{"formula": "wolframite-type zinc tungstate", "xc": "PET-OMAD, Reuss's bound at 300 K, on a structure that the potential relaxed and DFT didn't", "bulk modulus [GPa]": 140, "experimental value": "bulk modulus 145 GPa (wolframite, powder, high-pressure x-ray diffraction)"}
{"formula": "LiPbCrCl6", "sg": "P-31c", "xc": "HSE06 hybrid DFT", "theoretical band gap [eV]": 3.13}
{"formula": "Cr₄SnSe₈", "sg": "R3̄m", "xc": "r2SCAN meta-GGA", "mean on site force constant (Cr) [N/m]": 125, "mean on site force constant (Sn) [N/m]": 64, "mean on site force constant (Se) [N/m]": 98}
{"formula": "Cu₂MgSiSeS₃", "sg": "Cm", "case": "N atom occupying a S lattice site, site 2a at 0.89 0 0.73, in the growth that favours it most", "xc": "r2SCAN with HSE06 band edges", "remark": "further charges may be stable", "formation energy with Fermi level in mid gap [eV]": 1.82}
{"formula": "VS2I2", "sg": "P-1", "xc": "r2SCAN+rVV10", "hole mass (at 10° from [01−1]) [m_e]": 2.6, "hole mass (at 7° from [1−1−1]) [m_e]": 4.0, "hole mass (at 26° from the normal to the ac plane) [m_e]": 6.4}
{"formula": "Sc₂SbTe(110) surface", "sg": "P4/mmm", "xc": "r2SCAN+rVV10", "work function [eV]": 3.59}
{"formula": "Rb2Sr(SeO4)2", "sg": "R-3m", "case": "electrons", "xc": "HSE06 with spin–orbit coupling", "Seebeck coefficient at 900 K (doping 1e+18 per cm³) [μV/K]": -545, "Seebeck coefficient at 900 K (doping 1e+19 per cm³) [μV/K]": -348, "Seebeck coefficient at 900 K (doping 1e+20 per cm³) [μV/K]": -164}
{"formula": "Au14ZnGa", "sg": "Cmmm", "xc": "r2SCAN meta-GGA", "electrons per atom (filled shells, Ga 4p)": 2.5, "band centre from the Fermi level (filled shells, Ga 4p) [eV]": -4.44}
{"formula": "Ge₆S₃Se₂Te", "sg": "Cm", "case": "+1.2% biaxial strain in the (001) plane", "xc": "GGA-PBEsol", "energy relative to the unstrained cell [meV/atom]": 2.173, "mean in-plane stress, positive in tension [GPa]": 1.470}
{"formula": "Zr₂TaTe₆", "sg": "C2/m", "xc": "r2SCAN meta-GGA", "shear modulus [GPa]": 16, "Young's modulus [GPa]": 38}
{"formula": "CaSnB", "sg": "P-6m2", "xc": "r2SCAN meta-GGA", "permittivity at 633 nm (ε1)": 5.4, "permittivity at 633 nm (ε2)": 5.0}
{"formula": "barium cyanamide (BaCN₂)", "sg": "R3̄m", "case": "+0.5% biaxial strain in the (0001) plane", "xc": "GGA-PBEsol", "energy relative to the unstrained cell [meV/atom]": 0.158, "mean in-plane stress, positive in tension [GPa]": 0.365}
{"formula": "Na₄NiTeO₆", "sg": "P1̄", "case": "at 600 K", "xc": "r2SCAN+U", "frequency below which heat is carried in 100 nm grains (50%) [cm-1]": 80, "frequency below which heat is carried in 100 nm grains (90%) [cm-1]": 272}
{"formula": "Ag6Zn5Ga", "sg": "Cmmm", "xc": "r2SCAN meta-GGA", "electrons per atom (filled shells, Ga 4p)": 3.1, "band centre from the Fermi level (filled shells, Ga 4p) [eV]": -3.53}
{"formula": "Li₈OsO₆", "sg": "P1̄", "xc": "HSE06 hybrid DFT", "theoretical least direct gap [eV]": 2.07}
{"formula": "Zr₄GaC₃", "sg": "P6₃/mmc", "xc": "r2SCAN meta-GGA", "shear modulus [GPa]": 125, "Young's modulus [GPa]": 300, "Poisson ratio": 0.20, "density [g/cm³]": 6.48, "hydrostatic bulk modulus [GPa]": 168, "universal anisotropy index": 0.05}
{"formula": "L12 LaPd3", "sg": "Pm-3m", "xc": "r2SCAN meta-GGA", "bulk modulus [GPa]": 119}
{"formula": "Na₆InCl₈", "sg": "Fm3̄m", "xc": "r2SCAN meta-GGA", "mean electron mass [m_e]": 1.80}
{"formula": "KCuSbBr₆", "sg": "C2", "xc": "r2SCAN+rVV10", "electron mass (at 19° from [101]) [m_e]": 6.3, "electron mass (along b) [m_e]": 6.8, "electron mass (at 21° from c) [m_e]": 12}
{"formula": "RbNa₂FeO₃", "sg": "Pnma", "xc": "r2SCAN+U", "gain of the lowest order found, collinear or not, over the try's own [meV per magnetic atom]": 0.0, "gain of a non-collinear order with the crystal held [meV per magnetic atom]": 0.0, "gain of a non-collinear order over the lowest collinear one [meV per magnetic atom]": 0.0, "gain of a non-coplanar order over the lowest flat or collinear one [meV per magnetic atom]": 0.0, "lead of the lowest order, collinear or not, over parallel spins [meV per magnetic atom]": 163, "magnetisation with spins free to turn [T]": 0.00}
{"formula": "Hf2Ni2Cu", "sg": "Immm", "xc": "r2SCAN meta-GGA", "elastic constant (C44) [GPa]": 45.2, "elastic constant (C55) [GPa]": 50.4, "elastic constant (C66) [GPa]": 89.0}
{"formula": "Y₂Ru₂Sn", "sg": "C2/c", "xc": "r2SCAN meta-GGA", "volume [Å³/atom]": 21.6}
{"formula": "MnRuNiGa", "sg": "F-43m", "xc": "mBEEF", "net moment [μB/atom]": 1.04}
{"formula": "cobalt-molybdenum-scandium glass (74 at.% Co, 13 at.% Mo and 13 at.% Sc)", "xc": "r2SCAN meta-GGA", "remark": "a learned potential made the glass", "harmonic heat capacity (500 K) [J/(g K)]": 0.392, "harmonic heat capacity (600 K) [J/(g K)]": 0.395}